Simulation summary

| crystal | space group | system | theory | remark | result | lab value |
|---|---|---|---|---|---|---|
| monoclinic Cu$_{2}$Pb$_{2}$Cl$_{7}$ | C2/m | - | r²SCAN+U+rVV10 | - | energy above the convex hull 97 meV/atom; D$_{calc}$ 4.36 g/cm³; heat of formation with spin-orbit effects included -0.941 eV/atom | - |
| monoclinic Y$_{2}$LaNa$_{3}$Te$_{6}$ | C2/m | - | r²SCAN+rVV10 | - | effective mass of electrons along the crystallographic a axis 0.46 m_0; electron effective mass along [010] 0.46 m_0; m$_{e}$* (⊥ ab) 0.61 m_0 | - |
| triclinic ordered TiGe$_{0.125}$Si$_{0.875}$ | P$\bar{1}$ | - | r2SCAN | - | vibrational free energy at 50 K 53 meV/atom; vibrational free energy at 100 K 52 meV/atom; vibrational free energy at 200 K 43 meV/atom; vibrational free energy at 298 K 26 meV/atom; vibrational free energy at 600 K -66 meV/atom; vibrational free energy at 1000 K -245 meV/atom | - |
| monoclinic Au$_{2}$Ba$_{8}$O | C2/m | - | r²SCAN+rVV10 | - | formation energy per atom -0.74 eV/atom | - |
| tetragonal RhCrTa$_{2}$ | P4/mmm | - | r2SCAN | - | ε$_{2}$^inter(0.5 eV) 47; ε$_{2}$^inter(0.75 eV) 42; ε$_{2}$^inter(1 eV) 35; ε$_{2}$^inter(1.25 eV) 31; ε$_{2}$^inter(1.5 eV) 34; ε$_{2}$^inter(2 eV) 26 | - |
| rhombohedral SnSTe | R$\bar{3}$m | with the lattice vectors of TiSTe | r²SCAN+D3(BJ) | - | lowest zone-center optical phonon frequency (negative if imaginary) 34.15 cm^-1 | - |
| zinc-blende Si$_{0.5}$Ge$_{0.5}$ | - | - | AM05 | - | calculated widest DOS gap near the Fermi level E$_{F}$ 0.598 eV; calculated energy of the lowest unoccupied state relative to the highest occupied state 0.598 eV | Si0.5Ge0.5 (alloy, amorphous): optical gap 1.45 eV (film, hydrogenated a-Si,Ge:H, about 50 at.% Ge, glow discharge, Tauc plot) |
| Ca2Ge3O8 | C2/m | Ge vacancy, site 4h at 0 0.26 0.5 | r²SCAN with HSE06 band edges | - | (3-/4-) thermodynamic transition level above the valence band edge 3.37 eV; (3-/4-) thermodynamic transition level below the conduction band edge 1.69 eV | - |
| Ni3Fe | P63/mmc | - | PBEsol | - | near-Fermi-level density of states (DOS, window half-width ≈ 0.2 eV) 0.808 states/eV per atom; spin polarization around the Fermi energy -60.08 %; maximum local spin moment 2.768 Bohr magnetons; magnetocrystalline anisotropy energy (positive for an easy axis) 0.038 meV/atom; K$_{MCA}$ (> 0 for an easy axis) 0.569 MJ/m³; local orbital moment on the most magnetic species 0.053 Bohr magnetons | Ni3Fe (Pm-3m): ordered moment 2.75 μB (for Fe, neutron diffraction); Ni3Fe (Pm-3m): magnetic anisotropy constant -0.0025 MJ/m³ (slowly cooled, ordered) |
| tetragonal Au$_{3}$Pd$_{12}$Nb | P4/mmm | - | r2SCAN | - | N(E$_{F}$) 0.80 per eV per atom | - |
| tetragonal TaTe$_{4}$ | P4/ncc | (100) surface plane, terminated by 2 Te, with Te beneath | r²SCAN+rVV10 | - | work function 3.90 eV | - |
| low-temperature Li$_{3}$AsO$_{4}$ | - | - | r2SCAN | signs depend on the cell's orientation | piezoelectric coefficient e15 0.22 C m⁻²; piezoelectric coefficient e24 0.22 C m⁻²; piezoelectric coefficient e31 0.34 C m⁻²; piezoelectric coefficient e32 0.33 C m⁻²; piezoelectric coefficient e33 -0.71 C m⁻² | - |